Calculated properties

Crystal; Space group; Case; Method; Result; experiment
CaBi; P4/mmm; -; r2SCAN+rVV10; "unscreened plasma energy of free electrons 6.49 eV; least unscreened plasma energy over polarisations 2.37 eV; lowest plasmon 11.48 eV; plasmonic quality −ε1/ε2 at 633 nm 0.17; sunlight absorbed by an opaque piece 35 %; daylight through a 10 nm film 58 %"; -
InSbSe3; Cmc2_1; uniaxial strain ∥ [100]: -1.5%; evGW@r2SCAN; calculated band gap 0.83 eV; unstrained InSbSe3 (α, orthorhombic): band gap 1.1 eV
zinc blende GaSb; -; +2.4% shear deformation between [001] and [110]; HISS; calculated band gap 1.00 eV; unstrained GaSb (F-43m): band gap 0.67 eV
Nb3VP4; P3m1; -; PBEsol; "elastic constant C33 278.8 GPa; elastic constant C44 163.1 GPa; Poisson's ratio (Hill average) 0.280; longitudinal speed of sound in a polycrystal 7.104 km/s; transverse speed of sound in a polycrystal 3.925 km/s; elastic Debye temperature 525.9 K"; -
monolayer BiOI on 1T-TaS2; -; -; r2SCAN+rVV10; "unrelaxed work of separation 0.251 J/m²; spacing 3.41 Å; work function of the contact 5.20 eV"; -
Fe6CoGe; P4/mmm; -; r2SCAN; volume 11.9 Å³ per atom; -
ordered Mo0.25W0.75O3; P1; -; HSE06; bulk modulus 57 GPa; -
TaBO4; I41/amd; -; r2SCAN+SOC; "valence spin splitting 0.00 meV; valence spin splitting coefficient α 0.00 eV Å; conduction spin splitting 0.00 meV; conduction spin splitting coefficient α 0.00 eV Å"; -
U2SbTe; R-3m; -; r2SCAN+rVV10; net moment 1.46 μB per atom; -
MgTiNi2Sb2; I-42d; -; r2SCAN; "largest shear thickness coupling k2 0.2 %; largest clamped film e31f 0.17 C/m²; largest harvesting figure 0.13 GPa"; -
Ruddlesden-Popper Sr2HfO4; I4/mmm; -; r2SCAN; "shear modulus 77.4 GPa; Young's modulus 195 GPa; Poisson ratio 0.26; density 6.51 g/cm³; hydrostatic bulk modulus 133 GPa; universal anisotropy index 0.29"; -
RhSeF; P3m1; T/K = 300; r2SCAN+rVV10; "median speed (heat carriers along the worst direction) 1.2 km/s; median lifetime (heat carriers along the worst direction) 33 ps"; -